Computed values

At the DFT (PBE) level, Te on the Se site (site 3 of 4) in monoclinic MgZn<sub>4</sub>SSe<sub>4</sub> (Cm) (1-in-12 replacement) shows a calculated largest energy gap near the Fermi level of 1.179 eV and a calculated occupied-unoccupied gap of 1.179 eV.
At the HSE06 hybrid DFT level, cubic K<sub>3</sub>NbS<sub>4</sub> (I-43m) shows a magnetization M of 0.00 Bohr magnetons per atom.
According to optB88-vdW, ilmenite-type ZnTiO<sub>3</sub> has a calculated smallest valence-to-conduction band gap at the same k-point of 3.137 eV. When ZnTiO3 (R-3) is measured, the band gap is 3.1 eV.
According to PBEsol+DMFT at 600 K, orthorhombic Cs<sub>2</sub>MnO<sub>4</sub> (Pnma) (double counting: following, kelvin: 600) has a magnetic-ion share of the DOS at whichever edge of that gap has the smaller share of 0.0 %.
According to r2SCAN+rVV10, monoclinic AcBiFe<sub>2</sub>O<sub>6</sub> (Cm) has a formation energy of -2.19 eV atom⁻¹.
According to the study of a defect (r2SCAN+rVV10, against HSE06's band edges), a H interstitial in monoclinic LiSr<sub>2</sub>Cu<sub>3</sub>Se<sub>4</sub> (P2<sub>1</sub>/m) has an energy of formation of the defect with the Fermi energy at the gap centre, in the growth limit that favours it of 1.86 eV and a H⁺ interstitial formation energy at the valence band edge of 1.54 eV.
According to r2SCAN+rVV10, orthorhombic BaNiS<sub>2</sub> (Cmcm) has a mean atomic volume of 23.5 Å3/atom. Experimentally, BaNiS2 (P4/nmm) has a volume of 21.82 Å³/atom (diffraction).
According to DFT (PBE), tetragonal Na<sub>3</sub>ScAg<sub>2</sub> (P4/mmm) has a mass density of 3.43 g/cm³, an energy relative to competing phases of 62 meV/atom, a cohesive energy (E<sub>coh</sub>) of 2.17 eV atom⁻¹ and a density of states at the Fermi level of 0.54 per eV per atom.